DFT results

Within r²SCAN + spin-orbit coupling, electrons as charge carriers in tungsten molybdenum selenide WMoSe4 (P-6m2, no. 187) (remark: The undoped crystal's own electrons and holes change the coefficient by 10 μV/K or more up to 10¹⁸ per cm³ at 900 K, and the second set's often at heavier doping and lower temperature too. Those values hang on the gap, and on giving electrons and holes the same relaxation time. r2SCAN usually makes a gap too narrow. HSE06 gives these bands a gap of 1.30 eV) is found to have a thermopower at 600 K for a doping level of 1e+18 cm⁻³ of -685 μV K⁻¹, a thermopower at 600 K for a doping level of 1e+19 cm⁻³ of -488 μV K⁻¹, a thermopower at 600 K for a doping level of 1e+20 cm⁻³ of -295 μV K⁻¹ and a thermopower at 600 K for a doping level of 1e+21 cm⁻³ of -123 μV K⁻¹.
the SiGe (Ge content 90.625%)–GaAs0.125P0.625Sb0.25 heterointerface on Si0.09375Ge0.90625(110) was studied in HSE06 + spin-orbit coupling, where its valence band offset ΔE_v (positive if lower in GaAs0.125P0.625Sb0.25) equals 0.434 eV, its theoretical energy gap of Si0.09375Ge0.90625 equals 0.811 eV and its theoretical energy gap of GaAs0.125P0.625Sb0.25 equals 1.556 eV.
Within HSE06 hybrid DFT, a Li_i center in SrN2O6 (Pa-3, no. 205) (remark: further charges may be stable) is found to have a trap level E_t − E_v (0/1+) of 4.38 eV and a donor ionization energy (0/1+) of 1.50 eV.
the copper mercury oxide Cu2HgO4 (I41/a, no. 88) was studied in r²SCAN with HSE06 band edges, where its p-type doping limit above the VBM equals 0.09 eV and its n-type doping limit below the CBM equals -0.98 eV.
Within r2SCAN meta-GGA, LaTiTaO6 (C2) is found to have a modulus of rigidity of 56.3 GPa, an E-modulus of 147 GPa, a Poisson's ratio σ of 0.31, a calculated density of 6.49 g/cc, an incompressibility K of 118 GPa and a universal anisotropy of 0.91.
HgTlInPbBr4 (Cm) was studied in MS2 (remark: doubtful: it includes the strain energy of another functional's geometry), where its formation energy per atom equals -0.71 eV per atom.
the sodium sulfide NaS2 (I-42d, no. 122) was studied in r2SCAN meta-GGA, where its mean atomic volume equals 22.6 Å³/atom. Experimentally, NaS2 (I-42d) has a volume of 22.62 Å³/atom (diffraction).
Within r²SCAN+rVV10, a (010)-oriented SnMgAsP surface (Cc, no. 9) (terminated by Mg over SnAsP) is found to have a depth of empty surface states below the conduction band minimum of 0.26 eV and a mean tensile surface stress (τ_11 + τ_22)/2 of 0.6 N/m.
glassy Ga2O3–GeO2–WO3–ZnO (17.6 mol% Ga2O3, 35.3 mol% GeO2, 23.5 mol% WO3, 23.5 mol% ZnO) was studied in r²SCAN+rVV10 (remark: a learned potential made the glass), where its k_min(300 K) in the Cahill-Pohl model equals 0.76 W/m-K, its Cahill minimum lattice thermal conductivity κ_min at high temperature equals 0.82 W/m-K, its longitudinal elastic wave speed equals 4.08 km s⁻¹ and its transverse sound speed c_T equals 2.22 km s⁻¹.
Within r2SCAN meta-GGA, Ag3Zn2 intermetallic (C2/c, no. 15) is found to have a reflectance at a wavelength of 450 nm of 67 %, a reflectance at a wavelength of 550 nm of 78 %, a reflectance at a wavelength of 633 nm of 84 % and a reflectance at a wavelength of 650 nm of 85 %.
Within r2SCAN meta-GGA, Ge2TeSe (R-3m, no. 166) (remark: has imaginary modes; may be too low, without LO-TO splitting) is found to have a highest phonon frequency ω_max of 189 1/cm.
C8H8BrClO (P21/c, no. 14) was studied in r²SCAN+rVV10, where its energy above the ground-state hull equals 199 meV per atom, its energy of cohesion equals 4.68 eV per atom and its calculated density equals 1.86 g/cc.
the hafnium sulfide Hf2S (P63/mmc, no. 194) was studied in r2SCAN meta-GGA, where its mean atomic volume equals 19.4 Å³/atom.
the magnesium hafnium niobium nitride Mg3Hf2NbN6 (C2/m, no. 12) was studied in r2SCAN meta-GGA, where its elastic tensor component C46 equals 37.5 GPa.
Within r²SCAN, from the optical spectrum, MnPt3 intermetallic (I4/mmm, no. 139) is found to have a plasma frequency ω_p of the free electrons of 4.13 eV.
thortveitite-type In2Si2O7 (+1% uniaxial strain along [001]) was studied in HSE06@PBE (remark: doubtful: the k-points may have missed a band edge, or a crossing of bands), where its theoretical electronic band gap equals 4.67 eV.